DFT results

We ran TASK on Mg$_2$Lu$_2$O$_5$ (No. 194) and found that its onset of strong absorption (10 per μm) is 6.121 eV, its reflectance at 589 nm is 7.182 %, its refractive index at 589 nm is 1.732, its extinction coefficient at 589 nm is 0.000, its refractive index at 193 nm is 2.064 and its extinction coefficient at 193 nm is 0.207.
We ran MS2 on half-Heusler TiNiSb and found that its volume is 16.9 Å³ per atom. Experiment gives TiNiSb (F-43m) a volume of 16.87 Å³/atom (diffraction).
When substitutional Ni on the Sr site in beta-strontium cyanamide (defect formation energy minimized over growth conditions) is calculated with r²SCAN with HSE06 band edges, the formation energy with Fermi level at valence band top (charge +2) is 3.19 eV, the formation energy with Fermi level at valence band top (charge +1) is 3.11 eV, the formation energy with Fermi level at valence band top (charge 0) is 3.70 eV, the formation energy with Fermi level at valence band top (charge -1) is 6.53 eV, the formation energy with Fermi level at valence band top (charge -2) is 10.13 eV and the formation energy with Fermi level at valence band top (charge -3) is 15.20 eV.
When MnCr2HfS6 (R3) is calculated with DFT (r2SCAN), the magnetisation is 0.063 T.
We ran DFT (r2SCAN) on IrPd$_{12}$Pt$_3$ (No. 123) and found that its site moments (Ir) is 0.32 μB.
We ran DFT (r2SCAN) on Ag2Cu3CoSn2 (Pm) and found that its lattice constant a is 4.657 Å, its lattice constant b is 4.412 Å, its lattice constant c is 5.976 Å, its density is 9.505 g/cm³, its mean distance to the nearest neighbour is 2.645 Å and its β of the conventional cell is 90.69 °.
When Ni5SiTe2 (I4/mmm) is calculated with r²SCAN+rVV10, the colour CIELAB (L*) is 82, the colour CIELAB (a*) is -1, the colour CIELAB (b*) is 8 and the colour CIELAB (C*) is 8.
When N on S's site in Zn4SeS3 (P-43m) is calculated with r²SCAN with HSE06 band edges, the transition level above valence band (0/-1) is 0.30 eV and the transition level below conduction band (0/-1) is 2.73 eV.
We ran DFT (r2SCAN) on V$_2$S$_3$ (vanadium(III) sulfide) (No. 11) and found that its gap slope with pressure is -0.3 meV/GPa, its computed gap slope with log volume is 0.03 eV, its computed least direct gap slope with log volume is 0.03 eV, its log moment slope with log volume is 0.51 and its hydrostatic bulk modulus is 73.1 GPa.
We ran r²SCAN+rVV10 with HSE06 band edges on Cmc21 Ge2ON2(110) on Pmc21 ScAlN2(010) [wurtzite (10-10)], fit 2 and found that its valence offset (film less substrate) is -0.660 eV and its conduction offset (film less substrate) is -0.412 eV.
When H$_5$PCl$_2$ (No. 44) is calculated with HSE06+D3(BJ), the volume is 17.9 Å³ per atom.
When holes in BaO2 (Cmce) is calculated with HSE06 + SOC (remark: The holes are so heavy that they may hop rather than move in bands, which the calculation assumes), the Seebeck coefficient at 900 K (doping 1e+18 per cm³) is 811 μV/K, the Seebeck coefficient at 900 K (doping 1e+19 per cm³) is 613 μV/K, the Seebeck coefficient at 900 K (doping 1e+20 per cm³) is 415 μV/K and the Seebeck coefficient at 900 K (doping 1e+21 per cm³) is 219 μV/K.